HSE06 predicts that zinc-blende CdSe [F-43m] (biaxially strained by +1.6% in the (110) plane) has a theoretical band gap of 1.36 eV. Measurements on unstrained CdSe (sphalerite, F-43m) find a band gap of 1.7 eV (300 K, direct).

HSE06 gives Al4LiFrSb2Te4 [C2] a theoretical band gap of 2.12 eV.

r2SCAN gives Al3Ho2Ge4 [Cmce] (remark: 4f levels left out) a theoretical band gap of 0.00 eV.

HSE06 predicts that BaSrMg2Ta2N6 [P2/c] has a theoretical band gap of 2.85 eV.

HSE06 gives CHAgO2 [Pccn] a theoretical band gap of 4.25 eV.

HSE06 gives Rb3Cs2F6 [C2/m] a theoretical band gap of 0.00 eV.

HSE06 gives KBrCl6 [C2/m] (+4.5% [100]/[010] shear strain) (remark: doubtful: the step to a band edge, which was taken from another method's bands, may not hold here) a theoretical band gap of 3.11 eV.

r2SCAN gives TlAu5K3 [Imma] a theoretical band gap of 0.00 eV.

HISS gives CdI2-type GeI2 (based on the r²SCAN-rVV10 crystal structure) a theoretical band gap of 2.86 eV. Measurements on it find a band gap of 2.59 eV (optical measurement).

HSE06 gives VNa3K3Cl8 [R-3m] a theoretical band gap of 4.16 eV.

r2SCAN+rVV10 predicts that RhRb4SbBr12 [P4/mmm] has a theoretical band gap of 0.00 eV.

HSE06 predicts that Np3NiO10 [P-1] has a theoretical band gap of 2.89 eV.

HSE06 gives CrF3 [Pnma] a theoretical band gap of 5.21 eV.

HSE06 predicts that Al3AsP2 [Cc] has a theoretical band gap of 2.16 eV.

optB88-vdW gives Sn3HgCs2S8 [P2_12_12_1] a theoretical band gap of 1.41 eV. Experimentally, it has a band gap of 2.72 eV (orthorhombic).

GW (G0W0 from r2SCAN) gives Al2Ag2Se3S [C2] a theoretical band gap of 2.81 eV.

r2SCAN gives WMoO6 [R3m] a theoretical band gap of 2.35 eV.

r2SCAN predicts that Ag5BS4 [Pmmn] has a theoretical band gap of 0.00 eV.

TASK predicts that TiHf2S6 [P-3m1] has a theoretical band gap of 1.04 eV.

r2SCAN predicts that AlIr5 [Cmmm] has a theoretical band gap of 0.00 eV.

HSE06 predicts that V2Cd3O8 [Cmce] has a theoretical band gap of 4.27 eV.

r2SCAN+rVV10 gives the Sn2CdMgK4(11-20) surface [P-6m2] (10.4 Å slab) a theoretical band gap of 0.30 eV.

HSE06 predicts that Ti2Cu2Nd2Ba2O11 [P4/mmm] (remark: 4f levels left out) has a theoretical band gap of 2.70 eV.

r2SCAN gives L12 TiAl3 [Pm-3m] (+1.5% biaxial strain in the (001) plane) a theoretical band gap of 0.00 eV. As measured, unstrained TiAl3 (phase not stated) has a band gap of 0 eV (metallic, no gap).